| compound | symmetry | system | functional | remark | result | measured |
|---|---|---|---|---|---|---|
| Fr2NaGdF6 | Fm-3m | - | r2SCAN shifted to the HSE06 gap | - | n∞ 1.54; high-frequency dielectric constant 2.38; RI at 589 nm 1.55; νd 86; photon energy hν at the 1 per micron onset of direct absorption 8.47 eV; calculated absorption onset relative to the band gap 0.17 eV | - |
| AgInTe2 | P-4m2 | - | DFT (PBEsol) | - | elastic constant C44 19.60 GPa; Voigt-Reuss-Hill Poisson ratio ν_VRH 0.359; polycrystalline longitudinal sound velocity 3.247 km s⁻¹; transverse acoustic velocity vT in polycrystalline form 1.522 km s⁻¹; θD from the mean sound velocity 159.1 K | AgInTe2 (I-42d): longitudinal speed of sound = 3.125 km/s (polycrystal, 295 K, ultrasonic pulse-echo); AgInTe2 (chalcopyrite, I-42d): Debye temperature = 156 K (calorimetric, 0 K value, low-temperature specific heat); AgInTe2 (diamond-like, I-42d): transverse speed of sound = 1.516 km/s (ceramic, ultrasonic resonance interference) |
| SrPd4SnAs2 | P4/mmm | - | DFT (r2SCAN) | - | Fermi-level density of states 0.39 per eV per atom | - |
| Sr5W3O14 | Cc | - | hybrid DFT (HSE06) | - | calculated electronic band gap 4.0 eV | - |
| Rb3Sr2PtO6 | C2/m | - | DFT (r2SCAN) | - | electron effective mass mn* (density of states) 15 mₑ; CB effective density of states at room temperature 1.4e+21 per cm³; energy separation to the next conduction band of the same spin 2.19 eV; hole effective mass 5.0 mₑ; density of states effective mass of holes 9.2 mₑ; hole effective density of states (Nv) at room temperature 7e+20 per cm³ | - |
| Cs4OBr2 | I4/mmm | - | r2SCAN+rVV10 | - | number of electrons in occupied 5p states per Cs atom 6.0; occupied Cs 5p band center relative to the valence band maximum -9.57 eV; number of electrons in occupied 2p states per O atom 5.5; occupied O 2p band center relative to the valence band maximum -0.73 eV; number of electrons in occupied 4p states per Br atom 5.8; occupied Br 4p band center relative to the valence band maximum -3.97 eV | - |
| double perovskite Sr2MgUO6 | - | - | DFT (r2SCAN) | - | stiffness coefficient c44 70.7 GPa; stiffness coefficient c55 62.8 GPa; stiffness coefficient c66 48.9 GPa; stiffness coefficient c15 -1.0 GPa; stiffness coefficient c25 1.2 GPa; stiffness coefficient c35 0.3 GPa | - |
| Fd-3m silicon(110) covered by P-421c Pd4Se(100), coincidence cell 2 | - | - | r2SCAN+rVV10 with HSE06 band edges | this method failed a lab check: a barrier's change between two metals on one substrate | electron Schottky barrier 0.711 eV; hole Schottky barrier 0.405 eV | - |
| K2CeGe2O6 | C2/m | - | r2SCAN+U | - | number of electrons in occupied 4s states per Ge atom 0.8; occupied Ge 4s band center relative to the valence band maximum -7.01 eV; number of electrons in occupied 4p states per Ge atom 1.3; occupied Ge 4p band center relative to the valence band maximum -3.70 eV; number of electrons in occupied 2p states per O atom 4.9; occupied O 2p band center relative to the valence band maximum -2.35 eV | - |
| ThTc2 | P63/mmc | - | DFT (r2SCAN) | - | real part ε1 of the complex permittivity for 633 nm light -5.7; imaginary part of the dielectric function at 633 nm 38 | - |
| LaZrSb3 | Pbcm | - | r2SCAN+rVV10 | - | bare plasma frequency ωpl 3.20 eV; RMS Fermi velocity 5.18 ×10⁵ m/s; figure of merit ρ0λ 29.6 ×10⁻¹⁶ Ω m²; min. plasma freq. 1.13 eV; Drude plasma energy (maximum over directions) 3.89 eV; figure of merit ρλ along the optimal transport axis 21.2 ×10⁻¹⁶ Ω m² | - |
| Ba2ScNbS6 | R-3m | - | DFT (r2SCAN) | has imaginary modes; without LO-TO splitting | top zone-centre optical mode 469 cm-1 | - |
| BaPt4Au8 | I4/mmm | - | DFT (r2SCAN) | - | principal EFG component Vzz at the Ba site 2.83 ×10²¹ V/m²; barium electric field gradient (EFG) asymmetry parameter 0.00; Ba NQCC (absolute value) 16.1 MHz; highest-frequency Ba NQR line 8.07 MHz | - |
| HfRu3C | Pm-3m | - | DFT (r2SCAN) | - | compression modulus 285 GPa | - |
| Li4RaAs2 | R-3m | - | DFT (r2SCAN) | - | electron effective mass mn* (density of states) 0.98 mₑ; CB effective density of states at room temperature 2.4e+19 per cm³; energy separation to the next conduction band 1.30 eV; hole effective mass 0.74 mₑ; density of states effective mass of holes 1.4 mₑ; hole effective density of states (Nv) at room temperature 4.4e+19 per cm³ | - |
| LuMoO4 | C2/c | - | Boltzmann equation in r2SCAN | - | relative coherence contribution to the lattice thermal conductivity at room temperature (BTE, r2SCAN) 5.73 %; r2SCAN Boltzmann-equation mean phonon linewidth relative to frequency at room temperature 2.20 % | - |
| ErTaO4 | C2/c | - | DFT (r2SCAN) | - | high-frequency dielectric constant 4.32; ε_ionic 14.3; refraction index 2.08; n_max − n_min 0.120; R (below Eg) 0.123; electronic polarizability αe 9.00 Å³ per formula unit | - |
| Li2TlScCl6 | R-3 | - | r2SCAN+rVV10 | - | me* in the ab plane 3.0 mₑ; conduction-band effective mass along c 2.4 mₑ | - |
| Fe2P | P-62m | - | DFT (r2SCAN) | - | r2SCAN saturation magnetization μ_0M_s 1.12 T; upper bound on the magnetic energy product calculated self-consistently with r²SCAN 247 kJ/m³ | - |
| Zr2Pt2Zn3 | C2/m | - | DFT (r2SCAN) | metallic, and in good metals electrons carry most of the heat | ratio of bulk to shear moduli (K/G) 2.42; speed of sound (longitudinal) 4.61 km s⁻¹; transverse speed of sound 2.38 km s⁻¹; Debye-averaged speed of sound 2.66 km s⁻¹; TD 309 K; minimum lattice thermal conductivity κ_min 0.79 W/(m·K) | - |
| amorphous 75ZnO–16SnO2–9ZrO2 (mol%) | - | - | DFT (r2SCAN) | a learned potential made the glass | static dielectric constant ε0 15.230 | - |
| GaTe | R-3m | conduction electrons | HSE06+SOC | - | Seebeck coefficient α for a doping density of 1e+18/cm³ at 900 K -414 μV/K; Seebeck coefficient α for a doping density of 1e+19/cm³ at 900 K -364 μV/K; Seebeck coefficient α for a doping density of 1e+20/cm³ at 900 K -181 μV/K | - |
| ordered Cd0.5Zn0.5S | P-4m2 | - | DFT (r2SCAN) | - | compression modulus 69 GPa | - |
| SrLa3Al2Ir2O12 | P1 | - | DFT (r2SCAN) | - | density 8.05 g cm⁻³; E_hull (compound itself excluded from the hull) 45 meV per atom; energy of cohesion 6.26 eV per atom; total DOS at the Fermi energy 0.32 per eV per atom | - |
| Mg2Rh5P3 | Cmc21 | - | DFT (r2SCAN) | - | resistivity × MFP, worst axis 90.0 ×10⁻¹⁶ Ω m² | - |
| CaPtSi | P213 | - | DFT (r2SCAN) | - | ħω_p 2.9 eV; rms electron speed at EF 0.62 ×10⁶ m/s; electron–phonon coupling-weighted log-average phonon energy ħω_log 14 meV; ħω̄_2 23 meV; λ⟨ω²⟩ 110 meV²; phonon energy at 50% of the integrated e-ph coupling strength λ 15 meV | - |
| Sr2MgRuO6 | C2/m | - | DFT (r2SCAN) | - | net magnetic moment μ 0.2 μB/atom | - |
| Ra2NbF8 | Cm | - | DFT (r2SCAN) | - | mean Nb spin magnetic moment including the spin polarization it induces 1 μB | - |
| NbW7 | P4/mmm | - | hybrid DFT (HSE06) | doubtful: it includes the strain energy of another functional's geometry | formation energy from the elements 0.0 eV per atom | - |
| Mg6ZnIn2 | P-62m | - | DFT (r2SCAN) | - | spectral extent of optical hyperbolicity 0.00 eV; mean ε2 over 800–2500 nm (interband only, no Drude term) 52 | - |
| CaFeRuSi2 | I-4m2 | - | DFT (r2SCAN) | - | λ at the reflectance dip 420 nm; reflectivity at the dip wavelength 43 % | - |
| Cu3PuSe3 | R-3 | - | DFT (r2SCAN) | - | magnitude of ms(Pu) with SOC 4.67 μB | - |